DFT results

According to LDA, orthorhombic Cs1 Na2 S2 Se2 Ta1 (Fmm2) (remark: doubtful: it includes the strain energy of another functional's geometry) has a ΔE_mix vs. I-42m CsNa2TaS4 and I-42m CsNa2TaSe4 of -7.300 meV per atom. According to HSE06, oxygen-site fluorine complexed with an aluminum vacancy defect (F(O)–Vac(Al)) in corundum (aluminum oxide) (remark: the host may rearrange around F_O–v_Al(+1)) has a trap level E_t − E_v (+/0) of 1.08 eV and a trap depth E_c − E_t (+/0) of 7.02 eV. According to r2SCAN, tetragonal Ba2 Ga3 In1 Mg4 (P-4m2) has a 11 component of the elastic stiffness tensor in Voigt notation of 69.0 GPa, a 12 component of the elastic stiffness tensor in Voigt notation of 15.3 GPa, a 13 component of the elastic stiffness tensor in Voigt notation of 28.5 GPa, a 33 component of the elastic stiffness tensor in Voigt notation of 59.6 GPa, a 44 component of the elastic stiffness tensor in Voigt notation of 17.5 GPa and a 66 component of the elastic stiffness tensor in Voigt notation of 20.4 GPa. At the r2SCAN level, Na2O (Fm-3m) shows a linear pressure coefficient of E_g of 77.2 meV/GPa, a calculated band-gap deformation potential dE_g/d ln V of -4.06 eV, a calculated volume deformation potential of the minimum direct band gap of -4.12 eV and a bulk modulus B of 52.6 GPa. As measured, it has a bulk modulus of 55.6 GPa (synchrotron powder X-ray diffraction in a diamond anvil cell). At the LDA level, rhombohedral Cs1 Ir1 S2 (R-3m) (remark: doubtful) shows a density of states within about 0.2 eV of the Fermi energy of 0.594 states/eV per atom. At the r2SCAN+rVV10 level, monoclinic Ac1 Pu1 Rb2 S4 (P2/m) shows an electron effective mass of 7.30 m_e. At the r2SCAN level, orthorhombic Al1 C1 La1 Ru2 (Cmcm) shows a 11 component of the elastic stiffness tensor in Voigt notation of 197 GPa, a 12 component of the elastic stiffness tensor in Voigt notation of 93.5 GPa, a 13 component of the elastic stiffness tensor in Voigt notation of 130 GPa, a 22 component of the elastic stiffness tensor in Voigt notation of 241 GPa, a 23 component of the elastic stiffness tensor in Voigt notation of 104 GPa and a 33 component of the elastic stiffness tensor in Voigt notation of 216 GPa. At the HSE06 level, monoclinic ordered Mg0.5Cd0.5Se (Cm) shows a mean atomic volume of 28 Å^3/atom.